| Formula | Symmetry | System | Theory | Result | measured |
|---|---|---|---|---|---|
| SnGeSi4 | I-4m2 | +4.5% biaxial strain in the (001) plane | GGA-PBEsol | frequency of the lowest Γ-point optical mode (negative values denote imaginary frequencies) 77.71 cm⁻¹ | - |
| RuAl6 | R-3 | - | PET-MAD-S 1.6 (machine-learned potential) | frequency of the lowest Γ-point optical mode (negative values denote imaginary frequencies) 144.2 cm⁻¹ | - |
| TaAlCN | P3m1 | - | GGA-PBEsol | frequency of the lowest Γ-point optical mode (negative values denote imaginary frequencies) 148.4 cm⁻¹ | - |
| WMg<sub>6</sub>SeO<sub>12</sub> | R-3 | - | PET-OMAD-S (machine-learned potential) | frequency of the lowest Γ-point optical mode (negative values denote imaginary frequencies) 129.9 cm⁻¹ | - |
| SnPdAu<sub>2</sub> | P-6m2 | - | GGA-PBEsol | frequency of the lowest Γ-point optical mode (negative values denote imaginary frequencies) 87.59 cm⁻¹ | - |
| Li<sub>2</sub>SiN<sub>2</sub> | I4/mmm | - | GGA-PBEsol | frequency of the lowest Γ-point optical mode (negative values denote imaginary frequencies) 217.7 cm⁻¹; mean clamped-ion dielectric constant 4.494; directionally averaged long-wavelength refractive index 2.120 | - |
| wurtzite SiC | - | -0.75% (10-10) biaxial strain | GGA-PBEsol | frequency of the lowest Γ-point optical mode (negative values denote imaginary frequencies) 251.9 cm⁻¹; average lattice thermal conductivity at room temperature 543.7 W m-1 K-1; lattice thermal conductivity perpendicular to the c axis at room temperature 561.9 W m-1 K-1; c-axis κ<sub>lat</sub> at room temperature 507.2 W m-1 K-1; Tr(κ<sub>L</sub>)/3 at room temperature with zero isotopic mass variance 618.6 W m-1 K-1 | SiC (6H, P63mc): thermal conductivity = 4.9 W/(cm K) (293 K, doping 1e17 cm-3); unstrained SiC (4H, P63mc): thermal conductivity = 345 W/(m K) (single crystal, along c, 300 K, semi-insulating); unstrained SiC (6H, P63mc): thermal conductivity = 490 W/(m K) (single crystal, in the basal plane, 300 K, high purity) |
| L12 Pd<sub>3</sub>Ti | Pm-3m | - | LDA | frequency of the lowest Γ-point optical mode (negative values denote imaginary frequencies) 146.6 cm⁻¹ | - |
| hexagonal close-packed Lu | - | - | GGA-PBEsol | frequency of the lowest Γ-point optical mode (negative values denote imaginary frequencies) 73.12 cm⁻¹; phonon contribution to the basal-plane electrical resistivity at room temperature 53.45 μΩ cm; 300 K lattice-scattering resistivity along c 24.68 μΩ cm; electron-phonon coupling constant λ 0.574; 300 K electron mean free path 2.685 nm | resistivity = 76.6 μΩ cm (in the basal plane, 295 K, handbook value), resistivity = 34.7 μΩ cm (single crystal, along c, 298 K), electron–phonon coupling constant = 0.31 |
| K2CaF4 | I4/mmm | - | SevenNet-l3i5 (machine-learned potential) | frequency of the lowest Γ-point optical mode (negative values denote imaginary frequencies) -28.62 cm⁻¹ | - |
| rutile MgF2 | P42/mnm | - | GGA-PBEsol | frequency of the lowest Γ-point optical mode (negative values denote imaginary frequencies) 84.11 cm⁻¹; average lattice thermal conductivity at room temperature 19.63 W m-1 K-1; lattice thermal conductivity perpendicular to the c axis at room temperature 16.27 W m-1 K-1; c-axis κ<sub>lat</sub> at room temperature 26.34 W m-1 K-1; Tr(κ<sub>L</sub>)/3 at room temperature with zero isotopic mass variance 19.91 W m-1 K-1 | thermal conductivity = 15 W/(m K) (293 K), thermal conductivity = 21 W/(m K) (single crystal, in the basal plane), thermal conductivity = 21 W/(m K) (rutile, single crystal, along c, 300 K) |
| In<sub>3</sub>BP<sub>2</sub>As<sub>2</sub> | Pmm2 | - | GGA-PBEsol | frequency of the lowest Γ-point optical mode (negative values denote imaginary frequencies) 48.94 cm⁻¹ | - |
| Mo<sub>2</sub>TiNb | Fm-3m | - | r²SCAN | frequency of the lowest Γ-point optical mode (negative values denote imaginary frequencies) 175.0 cm⁻¹; electron-phonon coupling constant λ 0.768; 300 K electron mean free path 4.438 nm | - |
| berndtite (SnS<sub>2</sub>) | P-3m1 | under 4.5 GPa pressure | PET-OMat-S+D3(BJ) (machine-learned potential) | frequency of the lowest Γ-point optical mode (negative values denote imaginary frequencies) 217.0 cm⁻¹ | - |
| Al<sub>2</sub>PAs | R3m | - | SevenNet-l3i5+D3(BJ) (machine-learned potential) | frequency of the lowest Γ-point optical mode (negative values denote imaginary frequencies) 85.77 cm⁻¹ | - |
| Ti<sub>2</sub>N<sub>2</sub>O | I4/mmm | - | r²SCAN | frequency of the lowest Γ-point optical mode (negative values denote imaginary frequencies) 205.2 cm⁻¹ | - |
| AlAs | - | +2% (111) biaxial strain | GGA-PBEsol | frequency of the lowest Γ-point optical mode (negative values denote imaginary frequencies) 338.6 cm⁻¹; average lattice thermal conductivity at room temperature 68.94 W m-1 K-1; lattice thermal conductivity perpendicular to the c axis at room temperature 68.64 W m-1 K-1; c-axis κ<sub>lat</sub> at room temperature 69.53 W m-1 K-1; Tr(κ<sub>L</sub>)/3 at room temperature with zero isotopic mass variance 68.94 W m-1 K-1 | unstrained AlAs (F-43m): thermal conductivity = 84 W/(m K) (bulk, approximate value); unstrained AlAs (sphalerite, F-43m): thermal conductivity = 84 W/(m K) (300 K); unstrained AlAs (zincblende, F-43m): thermal conductivity = 0.91 W/(cm K), or 91 W/(m K) (300 K) |
| Al<sub>2</sub>InP<sub>2</sub>As | P3m1 | - | GGA-PBEsol | frequency of the lowest Γ-point optical mode (negative values denote imaginary frequencies) 56.92 cm⁻¹; average lattice thermal conductivity at room temperature 29.55 W m-1 K-1; lattice thermal conductivity perpendicular to the c axis at room temperature 34.37 W m-1 K-1; c-axis κ<sub>lat</sub> at room temperature 19.92 W m-1 K-1; Tr(κ<sub>L</sub>)/3 at room temperature with zero isotopic mass variance 29.61 W m-1 K-1 | - |
| HfNbC2 | P-6m2 | - | GGA-PBEsol | frequency of the lowest Γ-point optical mode (negative values denote imaginary frequencies) 94.96 cm⁻¹ | - |
| fluorite-type CoSi2 | Fm-3m | at 5 GPa | vdW-DF-cx | frequency of the lowest Γ-point optical mode (negative values denote imaginary frequencies) 361.6 cm⁻¹ | - |
| CdTi<sub>3</sub>C | Pm-3m | - | GGA-PBE | frequency of the lowest Γ-point optical mode (negative values denote imaginary frequencies) 157.1 cm⁻¹ | - |
| Sn<sub>2</sub>InPd<sub>2</sub>Au | P-3m1 | - | GGA-PBEsol | frequency of the lowest Γ-point optical mode (negative values denote imaginary frequencies) 47.32 cm⁻¹ | - |
| Al<sub>2</sub>CuLi | P-3m1 | - | GGA-PBE | frequency of the lowest Γ-point optical mode (negative values denote imaginary frequencies) 149.7 cm⁻¹ | - |
| β-Mg<sub>2</sub>Si | - | uniaxial strain ε = +2.4% along [111] | GGA-PBEsol | frequency of the lowest Γ-point optical mode (negative values denote imaginary frequencies) 248.7 cm⁻¹ | - |